Computed values

Measurements on SnCdAs2 (I-42d) find a Young's modulus of 75 GPa. r²SCAN+rVV10 gives chalcopyrite SnCdAs2 a G of 25 GPa and an elastic modulus of 66 GPa.

r2SCAN gives the 193Ir Mössbauer spectrum of sodium platinum iridium selenide Na2PtIr2Se6 (No. 12) a δ_IS (Ir, rel. to Ir metal) of -0.84 mm/s.

LDA predicts that La2Co2PbSi (P4mm) (on the lattice of La2Co2GeSi) has a calculated bandgap of 0.00 eV.

r²SCAN+rVV10, harmonic predicts that YTa3N6 (P21/m) has a lowest zone-center optical phonon frequency from r2SCAN (imaginary modes shown as negative) of 29 cm-1, a highest Γ-point phonon frequency without LO-TO splitting (r2SCAN) of 814 cm-1, an ω_min at cell-doubling q-points (r2SCAN, negative if imaginary) of 17 cm-1, a max. imag. phonon freq. (r2SCAN, listed as negative, 0 if none) of 0 cm-1, a max. phonon freq. (r2SCAN) of 816 cm-1 and a centre of gravity of the r²SCAN vibrational density of states of 386 cm-1.

r²SCAN+U gives ludwigite-type Ni2FeO5B a C11 of 335 GPa, a C12 of 140 GPa, a C13 of 118 GPa, a C22 of 378 GPa, a C23 of 109 GPa and a C33 of 287 GPa.

PET-OMat-S+D3(BJ) (machine-learned potential) predicts that 3R-InSe (biaxial ε_∥ = -1.2%, (0001) plane) has a frequency of the lowest Γ-point optical mode (negative values denote imaginary frequencies) of 27.51 cm-1.

r²SCAN+rVV10 predicts that the (310) surface of orthorhombic I (Cmce) (remark: perhaps lowered by a distortion) has a surface energy of 0.14 J/m².

r²SCAN+rVV10 gives C12H18MoN6O3 (No. 148) a molybdenum 4d occupation number per atom of 3.5, a centroid of the occupied Mo 4d PDOS (E_VBM = 0) of -3.25 eV, a carbon 2p occupation number per atom of 2.8, a centroid of the occupied C 2p PDOS (E_VBM = 0) of -4.89 eV, an oxygen 2p occupation number per atom of 4.7 and a centroid of the occupied O 2p PDOS (E_VBM = 0) of -1.60 eV.

r²SCAN+U predicts that Tl2NiPtO6 (C2/m) has a total magnetic moment per atom of 0.00 Bohr magnetons per atom.

r2SCAN predicts that the yttrium palladium indium germanide Y2Pd4InGe3 (No. 115) has an avg. Bader vol. (Y) of 16.3 Å³, an avg. Bader vol. (Pd) of 20.9 Å³, an avg. Bader vol. (In) of 18.8 Å³ and an avg. Bader vol. (Ge) of 18.3 Å³.

HSE06 gives the v_Ta defect in double perovskite TaInBa2O6 (remark: further charges may be stable) a (2+/3+) CTL above the VBM of 0.97 eV, a (2+/3+) CTL below the CBM of 4.91 eV, a (-/2+) CTL above the VBM of 1.61 eV, a (-/2+) CTL below the CBM of 4.27 eV, a (5-/-) CTL above the VBM of 2.13 eV and a (5-/-) CTL below the CBM of 3.75 eV.

r2SCAN predicts that the cadmium zinc telluride Cd3ZnTe4 (No. 160) has an electron band mass of 0.10 m_0.

r2SCAN gives the cesium yttrium plutonium oxide Cs2YPu3O12 (No. 12) a total magnetic moment per atom of 0.28 Bohr magnetons per atom.

HSE06 gives the barium manganese bismuth oxide BaMn2Bi2O (No. 123) a highest spin moment of any atom of 4.095 μ_B.

HSE06 gives v_Zn–N_O in indium gallium zinc oxide InGaZnO4 (No. 10) (ordered alloy structure) (remark: the host may rearrange around N_O–v_Zn(+5); N_O–v_Zn(+5) may not be converged; N_O–v_Zn can rearrange into a lower defect; N_O(+4) may not be converged; the host may rearrange around v_Zn(+1); a lower state of v_Zn(+1) may be missing) a complex binding energy (positive = bound) for (N_O-v_Zn)^5+ formed from N_O^4+ + v_Zn^+ of 3.53 eV.

In the lab, Ba3Tm4O9 (R3) shows a volume of 16.51 Å³/atom (diffraction). HSE06 predicts that the barium thulium oxide Ba3Tm4O9 (No. 155) has a volume per atom of 16.3 Å^3/atom.

r²SCAN+U predicts that Ca3FeRhO6 (R-3c) has an average phonon frequency of the Ca atoms of 213 cm-1, an average phonon frequency of the Fe atoms of 238 cm-1, an average phonon frequency of the Rh atoms of 271 cm-1 and an average phonon frequency of the O atoms of 400 cm-1.

r2SCAN predicts that the tungsten aluminum boride WAlB4 (No. 191) has a volume per atom of 8.6 Å^3/atom.

HSE06 predicts that RbScF4 (Cmcm) has a calculated E_g (direct) of 8.58 eV and a calculated SOC-corrected band gap of 8.53 eV.

r2SCAN predicts that intermetallic Ti4Fe3Cu (No. 123) has a volume-specific absorption cross-section σ_abs/V of a small sphere in H₂O (400–700 nm) of 11 μm²/μm³ and a volume-specific absorption cross-section σ_abs/V of a small sphere in H₂O (700–1350 nm) of 5.3 μm²/μm³.

revPBE0 gives Mg2CdSe3 (C2/m) a calculated bandgap of 2.13 eV.

r2SCAN gives AlPO4 (No. 216) (lattice parameters set to AlVO4 values) a frequency of the lowest Γ-point optical mode (negative values denote imaginary frequencies) of 191.6 cm-1.

r²SCAN+U predicts that the barium plutonium oxide BaPuO2 (No. 166) has a Ba 5d PDOS at E_F (states/eV/Ba atom) of 0.66, a Pu 6d PDOS at E_F (states/eV/Pu atom) of 0.21, a Pu 5f PDOS at E_F (states/eV/Pu atom) of 0.31 and an O 2p PDOS at E_F (states/eV/O atom) of 0.021.

HSE06 gives a random alloy of MoS0.733Te1.267 (P63/mmc) a calculated bandgap of 1.32 eV.